DFT results

DFT-r2SCAN run on NaLu5S8 (P2/m, No. 10) finished: theoretical band gap = 1.69 eV
DFT-HSE06 run on KGaO2 (I-42d) finished: theoretical band gap = 4.82 eV
GW (G0W0@LDA) run on zinc-blende ZnO, +1.2% (001) biaxial strain finished: theoretical band gap = 2.09 eV; vs measured: unstrained ZnO (zinc blende, F-43m): band gap 3.27 eV
DFT-HSE06 run on Li2SrMgF6 (R3, No. 146) finished: theoretical band gap = 9.50 eV
PBE+D2 run on ZrGa3 (I4/mmm, No. 139) finished: theoretical band gap = 0.00 eV
DFT-HSE06 run on CuNbS3 (Pnma, No. 62) finished: theoretical band gap = 0.93 eV
DFT-HSE06 run on Ti3Pt4Sb4 (Amm2) finished: theoretical band gap = 1.05 eV
DFT-r2SCAN run on NaTlS2 (R-3m, No. 166) finished: theoretical band gap = 1.05 eV
LAK run on Mn4AuZn3 (P4/mmm) finished: theoretical band gap = 0.00 eV
r²SCAN+U run on TlFeO3 (Pnma, No. 62) finished: theoretical band gap = 0.73 eV
DFT-HSE06 run on LiCaMgSiN3 (C2/m, No. 12) finished: theoretical band gap = 4.19 eV; vs measured: LiCaMgSiN3 (C2/m): band gap 4.6 eV (powder, doped, UV/vis reflectance edge)
DFT-r2SCAN run on BaCd2P2 (P-3m1, No. 164) finished: theoretical band gap = 1.12 eV; vs measured: band gap 1.46 eV (powder, photoluminescence)
MS2 run on NaCl-type SrTe, P = 0.5 GPa finished: theoretical band gap = 2.02 eV; vs measured: SrTe (Fm-3m) at ambient pressure: smallest direct gap 3.6 eV (optical spectroscopy)
GW (G0W0@PBE) run on zinc-blende BP, uniaxial [111] strain of -3% finished: theoretical band gap = 1.58 eV; vs measured: unstrained BP (F-43m): band gap 2.0 eV (298 K)
WC run on BeZnSe2 (R3m), +1.5% biaxial strain in the (0001) plane finished: theoretical band gap = 2.17 eV
DFT-r2SCAN run on KY(SO4)2 (P-3m1, No. 164) finished: theoretical band gap = 5.79 eV